DFT results

* Y2Mn2Te5 (No. 147): r²SCAN+rVV10 density 5.23 g/cm³, energy above competing phases 43 meV/atom, cohesive energy 4.27 eV/atom
* Y3Mg3CuGaAl (P-6): DFT (r2SCAN) shear modulus 41.9 GPa, Young's modulus 103 GPa, Poisson ratio 0.23, density 4.10 g/cm³, hydrostatic bulk modulus 63.1 GPa, universal anisotropy index 0.85
* NaAg3HfTe4 (No. 215), uniaxial strain ∥ [001]: +2.4%, transverse dimensions constant: DFT (LDA) hole mass (harmonic mean over directions) 0.541 m_e
* Cu3AsS4 (I-42m), holes: HSE06 + spin-orbit coupling Seebeck coefficient at 900 K (doping 1e+18 per cm³) 185 μV/K, Seebeck coefficient at 900 K (doping 1e+19 per cm³) 489 μV/K, Seebeck coefficient at 900 K (doping 1e+20 per cm³) 333 μV/K, Seebeck coefficient at 900 K (doping 1e+21 per cm³) 151 μV/K
* V2H(111) surface (No. 136): DFT (r2SCAN) work function 4.48 eV
* Ti2Nb2C3 (No. 12): DFT (r2SCAN) mean Bader basin volume (Ti) 9.0 Å³, mean Bader basin volume (Nb) 14.8 Å³, mean Bader basin volume (C) 12.3 Å³
* C13H15N5O2S (No. 2): r²SCAN+rVV10 electron density of states mass 7.2 m_e, effective density of conduction states at 300 K 4.8e+20 per cm³, distance to the next conduction band 0.06 eV, hole mass 13 m_e, hole density of states mass 11 m_e, effective density of valence states at 300 K 8.5e+20 per cm³
* Cs2ReClF6 (No. 12): r²SCAN shifted to the HSE06 gap refractive index at 589 nm (nearly perpendicular to the bc plane) 1.53, refractive index at 589 nm (along b) 1.58, refractive index at 589 nm (at 5° from c) 1.59
* BaNb2O6 (P4/mmm): TM volume 14.2 Å³/atom [experimental value: BaNb2O6 (P21/c): volume = 13.86 Å³/atom (diffraction)]
* NiAl3 (No. 62): DFT (r2SCAN) mean linear thermal expansion at 300 K 11.3 ppm/K, mean linear thermal expansion from 300 to 1000 K 12.5 ppm/K, fully quasi harmonic thermal expansion at 300 K 11.9 ppm/K, electrons part of thermal expansion 0.1 ppm/K, mean Gruneisen parameter at 300 K 1.62, thermal pressure at 300 K 4.1 MPa/K
* NaBa3SbO6 (No. 167): DFT (r2SCAN) rms displacement along one axis at 0 K (Na) 0.062 Å, rms displacement along one axis at 0 K (Ba) 0.036 Å, rms displacement along one axis at 0 K (Sb) 0.030 Å, rms displacement along one axis at 0 K (O) 0.060 Å
* AgInS2(101)/AgGaSe2(101) junction: r²SCAN+rVV10 work of separation 1.08 J/m², shortest distance across 2.53 Å, interface dipole 0.27 eV
* Li4Gd3Si4 (No. 71): DFT (r2SCAN) states at the Fermi level 0.20 per eV per atom
* Zn5In (No. 65): DFT (r2SCAN) field gradient Vzz (In) 0.95 ×10²¹ V/m², field gradient's asymmetry (In) 0.32, quadrupole coupling size (In) 17.8 MHz, highest NQR line (In) 2.94 MHz
* Ru6Pt (No. 164), nickel dopant on a platinum site, with 12.5% nickel: hybrid DFT (HSE06) density of states within about 0.4 eV of the Fermi level 0.706 states/eV per atom
* NiCu2In4 (No. 166): DFT-PBEsol volume 18.9 Å³/atom